Computed values

hybrid DFT (HSE06) gives brownmillerite-type Sr$_{2}$In$_{2}$O$_{5}$ (uniaxially strained by -0.5% along [010]) a calculated band-gap energy of 2.35 eV.
hybrid DFT (HSE06) gives CsTl2HCl4 (Fmm2) a calculated band-gap energy of 2.80 eV.
DFT (LDA) predicts that Sn2PbSiO8 (Cmmm) (on the lattice of Sn2GeSiO8) has a calculated band-gap energy of 1.73 eV.
DFT (r2SCAN) gives Sc$_{8}$As$_{3}$SeS$_{4}$ (R$\bar{3}$m) a calculated band-gap energy of 0.00 eV.
hybrid DFT (HSE06) predicts that a chemically disordered alloy of (Bi$_{0.75}$Ir$_{0.25}$)$_{2}$Te$_{3}$ (R$\bar{3}$m) has a calculated band-gap energy of 0.69 eV.
hybrid DFT (HSE06) gives RbLuF$_{4}$ (Pmma) a calculated band-gap energy of 7.96 eV.
DFT (LDA) predicts that SrLaAg2As2 (P-3m1) has a calculated band-gap energy of 0.00 eV.
hybrid DFT (HSE06) predicts that K$_{3}$InW$_{2}$O$_{9}$ (P$\bar{3}$m1) has a calculated band-gap energy of 3.63 eV.
hybrid DFT (HSE06) predicts that a thin (010)-oriented layer of LaPTe (~8 Å thick, indexed on the ordered crystal's axes) has a calculated band-gap energy of 0.38 eV.
hybrid DFT (HSE06) gives RbLiPaS$_{3}$ (P2$_{1}$/m) a calculated band-gap energy of 2.13 eV.
SCAN+rVV10 gives BaPdZn$_{2}$Si (I4mm) (shear strain of +4.5% between the [110] and [001] directions) a calculated band-gap energy of 0.00 eV.
hybrid DFT (HSE06) predicts that LuS$_{2}$ (C2/m) has a calculated band-gap energy of 2.20 eV.
hybrid DFT (HSE06) predicts that AuSnF (C2) has a calculated band-gap energy of 0.00 eV.
hybrid DFT (HSE06) gives Al$_{2}$SiSe (I$\bar{4}$2d) a calculated band-gap energy of 1.78 eV.
r²SCAN+U+rVV10 predicts that CoBr$_{2}$·6H$_{2}$O (C2/m) has a calculated band-gap energy of 3.62 eV.
hybrid DFT (HSE06) gives Sc2Se5O13 (P-1) a calculated band-gap energy of 4.50 eV.
DFT (r2SCAN) gives Ba5Pt2O9(O2) (C2/c) a calculated band-gap energy of 0.08 eV.
CAM-B3LYP predicts that wurtzite BeO (P63mc) (on the r2SCAN structure) has a calculated band-gap energy of 13.15 eV. Measurements on it find a band gap of 10.6 eV (wurtzite).
optB88-vdW gives HfVCSi (Pmn2$_{1}$) (in the unit cell of HfTiCSi) a calculated band-gap energy of 0.00 eV.
hybrid DFT (HSE06) gives CsPuIrO6 (C2/m) a calculated band-gap energy of 0.00 eV.
hybrid DFT (HSE06) gives Ta$_{4}$Pt$_{5}$Ge$_{5}$ (I$\bar{4}$) a calculated band-gap energy of 1.67 eV.
HISS+SOC gives Cu$_{4}$SnSb (P4/mmm) a calculated band-gap energy of 0.00 eV.
DFT (r2SCAN) predicts that CaYCo (C2/m) has a calculated band-gap energy of 0.00 eV.
MS1 gives Hg$_{3}$STe$_{2}$ (Imm2) a calculated band-gap energy of 0.00 eV.